DFT results

Sc₂BAlN₄ (R3m) | DFT (PBE) | cell volume per atom 9.3 Å^3/atom
2H-SnS₂ (P-3m1), external pressure of 4.5 GPa | PBEsol+D3(BJ) | cell volume per atom 19.5 Å^3/atom
TiSiO₄ (P-3m1), external pressure of 4 GPa | r2SCAN meta-GGA | effective mass of electrons 1.28 m_0
antifluorite K2Se (Fm-3m) | PBE+D3(BJ) | cell volume per atom 37.1 Å^3/atom [experiment: volume 37.69 Å³/atom (diffraction)]
Ti4InAlC2 (P-6m2) | DFT (PBEsol) | minimum eigenvalue of the electron-phonon resistivity tensor ρe-ph at 300 K 8.59 micro-ohm cm | ratio of the resistivity along the least conductive direction to that along the most conductive 5.32 | electron-phonon resistivity at 77 K in the Ziman approximation 0.90 micro-ohm cm | phonon-limited temperature coefficient of resistivity α (300 K) 0.44 % per K | Drude relaxation time at 300 K 31.8 fs | plasma frequency (PBEsol) 3.61 eV
uranium germanide (U₅Ge₃) (P6₃/mcm) | DFT (PBE) | maximum magnetic moment on an individual atom 1.84 Bohr magnetons | magnetic polarization J 0.26 T | magnitude of the spin polarisation of the Fermi-level density of states 29 %
BaHgGeS₄ (Ama2) | HSE06 hybrid DFT | theoretical bandgap 2.99 eV
NaIrSeS (P3m1) | r2SCAN meta-GGA | mass per unit volume 7.03 g/cm3 | cohesive energy 4.21 eV per atom